Simulation summary

With PBEsol, we obtain for intermetallic Ag6In (space group C2/m) a bulk elastic modulus of 111 GPa.

Calculations on Cr2GeC MAX phase (space group P63/mmc) with PET-OMat, Reuss's bound at 300 K, on a structure that the potential relaxed and DFT didn't yield a bulk elastic modulus of 162 GPa. In the lab, it shows a bulk modulus of 169 GPa (powder, synchrotron XRD in a diamond anvil cell to 48 GPa).

With r2SCAN, we obtain for YB4 (yttrium tetraboride) (space group P4/mbm) a bulk elastic modulus of 184 GPa. When it is measured, the bulk modulus is 185 GPa (powder, high-pressure X-ray diffraction).

With r2SCAN, we obtain for intermetallic V5NiRh6 (space group Immm) a bulk elastic modulus of 240 GPa.

With r2SCAN+U, we obtain for the lutetium tungsten oxide LuWO4 (space group P2/c) a bulk elastic modulus of 177 GPa.

With MACE-MPA-0 (machine-learned potential), we obtain for intermetallic ScTiAg8 (space group P4/m) a bulk elastic modulus of 91 GPa.

With r2SCAN, we obtain for intermetallic Hf4CoAg (space group F-43m) a bulk elastic modulus of 134 GPa.

With r2SCAN, we obtain for SrHg3B4O10 (space group P1) a bulk elastic modulus of 45 GPa.

Calculations on BaTl2S4 (space group Cccm) with PET-OMat-S (machine-learned potential) yield a bulk elastic modulus of 26 GPa.

With PBEsol, we obtain for the zinc nickel vanadium oxide Zn5NiV4O16 (space group C2/m) a bulk elastic modulus of 131 GPa.

Calculations on C18H8N2 (space group P21/c) with r2SCAN+rVV10 yield a bulk elastic modulus of 11 GPa.

With r2SCAN, we obtain for the lanthanum indium oxide La5In3O (space group I4/mcm) a bulk elastic modulus of 46 GPa.